- MnBr3 in R3: r2SCAN+rVV10 mass density 4.51 g cm⁻³, cohesive energy 2.90 eV/atom
- SrAlSiN3 in Cc: an estimate of Ce³⁺'s light (PBEsol ΔSCF and a learned potential's force constants) estimated Ce³⁺ Stokes shift 0.42 eV, est. emission FWHM per band (Ce³⁺ doublet, 300 K) 259 meV
- YRuPO in P4/nmm, wavelength: 633, thickness: 10: r²SCAN minimum ħω_p over polarizations 0.61 eV, reflectance (633 nm) 40 %, −ε′/ε″ (633 nm) 0.00, CIELAB lightness 70, a* (redness/greenness) -1, b* 0.00
- MnCl2 in I-42d: r2SCAN+U+rVV10 largest atomic magnetic moment 4.32 μB, magnetisation μ0M 0.00 T, ferromagnetic stabilization energy relative to the lowest competing magnetic order -49 meV per magnetic atom
- wurtzite BN: HSE06@PBE theoretical bandgap 6.58 eV [lab value: BN (P63/mmc): optical gap 5.96 eV (luminescence excitation)]
- Mg2Cd in Fm-3m, same cell size and shape as Mg2Sn: LDA average DOS within approximately ±0.2 eV of the Fermi level 0.495 states/eV per atom, average Fermi velocity 9.296 10⁵ m/s, Drude ħω_p (rms average over x, y and z) 7.084 eV, mean ρ0 × λ over crystal directions 10.13 10⁻¹⁶ Ω m²
- YPtZn2 in Cmcm: r²SCAN cell volume per atom 18.2 Å3/atom
- VOF in P41212: r2SCAN+rVV10 largest atomic magnetic moment 1.51 μB, magnetisation μ0M 0.72 T, ferromagnetic stabilization energy relative to the lowest competing magnetic order 37.2 meV per magnetic atom
- calcite CaCO3, under an applied pressure of 5 GPa: GGA-PBEsol average electron effective mass 1.93 mₑ
- Rb2Sr(O2)2He in I-42d: DD-r2SCANH with spin-orbit coupling theoretical bandgap 7.53 eV
- Li2ZnMo2N4 in P-3m1, temperature: 300: r²SCAN κL along the highest-κ direction at 300 K (r2SCAN, BTE) 21.01 W/m-K, κL (avg., isotopically pure, 300 K, r2SCAN-BTE) 16.25 W/m-K, r2SCAN BTE 4ph share of heat-carrying phonon scattering at T = 300 K 10 %, thermal-conductivity-weighted median phonon mean free path at 300 K from r2SCAN BTE calculations 16.0 nm, lattice thermal conductivity κa at 300 K from r2SCAN BTE calculations 21.01 W/m-K, κ_lat,b (300 K, BTE, r2SCAN) 21.01 W/m-K
- InS in R3m, atomically thin sheet, layer count 4: PBE+D3(BJ) (remark: doubtful: differences from other cells or methods may come from unequal k-meshes, smearings or other settings) cleavage energy Ecl 0.31 J m-2
- Hf3HF11 in Iba2: r²SCAN cell volume per atom 12.3 Å3/atom
- CaCN2 in R-3m, under an applied pressure of 20 GPa: GGA-PBEsol cell volume per atom 11.7 Å3/atom [lab value: CaCN2 (R-3m) at ambient pressure: volume 14.54 Å³/atom (diffraction)]
- CaNi2Ga3 in Cmcm: r²SCAN mass density 6.28 g cm⁻³, E_compound − E_competing phases -24 meV atom⁻¹, cohesive energy 3.83 eV/atom, electronic density of states at the Fermi level N(EF) 0.48 per eV per atom
- monoclinic LaTaO4 in P2_1/c: r²SCAN static dielectric constant κ 60.9 [lab value: static permittivity 21.2 (monoclinic P21/c, ceramic, 300 K, infrared reflectivity fit)]
- ZrTa2Si6 in C222, (001) facet, 6.7 Å slab: r²SCAN electron work function 4.08 eV
- CsLiHfTe3 in Cmcm: r²SCAN mass density 5.78 g cm⁻³, E_compound − E_competing phases 14 meV atom⁻¹, cohesive energy 3.74 eV/atom
- Li3AsSe4 in P-43m: r²SCAN magnetization M 0.00 μ_B/atom
- Ag2HgI4 in P-42m: GGA-PBEsol (remark: without LO-TO splitting) ω_max(Γ) 125 cm-1
- Nb5Si3B in P63/mcm: r²SCAN mass density 6.99 g cm⁻³, E_compound − E_competing phases -6 meV atom⁻¹, cohesive energy 6.57 eV/atom, electronic density of states at the Fermi level N(EF) 0.46 per eV per atom
- Pb4SSeTe2 in C2/m, +0.75% uniaxial strain along [100]: PET-OMat-S (machine-learned potential) strain energy per atom 0.237 meV atom⁻¹, longitudinal stress in uniaxial tension (+) or compression (−) 0.292 GPa
- LiMgPt2 in I4/mmm: r²SCAN formation enthalpy -0.74 eV/atom
- rock-salt YS in Fm-3m: r²SCAN mass density 4.76 g cm⁻³, E_compound − E_competing phases -28 meV atom⁻¹, cohesive energy 5.80 eV/atom, electronic density of states at the Fermi level N(EF) 0.45 per eV per atom [lab value: density 4.92 g/cm³ (cubic)]